{"formula": "Cs2NpI2Br4", "sg": "I4/mmm", "xc": "r2SCAN+rVV10", "cell volume per atom [A^3/atom]": 39.9}
{"formula": "ZnSbI", "sg": "Cmcm", "xc": "vdW-DF3-opt2", "cell volume per atom [A^3/atom]": 33.7}
{"formula": "Mg4Ge3Se5Te2", "sg": "R3m", "case": "-3% biaxial strain in the (0001) plane", "xc": "DFT (PBEsol)", "cell volume per atom [A^3/atom]": 21.6}
{"formula": "Ni3Pd2Pt3", "sg": "Pmmm", "xc": "r2SCAN meta-GGA", "cell volume per atom [A^3/atom]": 13.6}
{"formula": "Pd3Pt3Ge8", "sg": "P2/m", "xc": "PET-OMat-S (machine-learned potential)", "cell volume per atom [A^3/atom]": 18.2}
{"formula": "CuNb2O6", "sg": "I222", "xc": "r2SCAN meta-GGA", "cell volume per atom [A^3/atom]": 11.9, "experiment": "CuNb2O6 (Pbcn): volume 11.26 Å³/atom (diffraction)"}
{"formula": "Y2MnInC", "sg": "P4/mmm", "xc": "r2SCAN meta-GGA", "cell volume per atom [A^3/atom]": 20.2}
{"formula": "LiTiBr4", "sg": "P2/m", "xc": "r2SCAN+U+rVV10", "cell volume per atom [A^3/atom]": 25.7}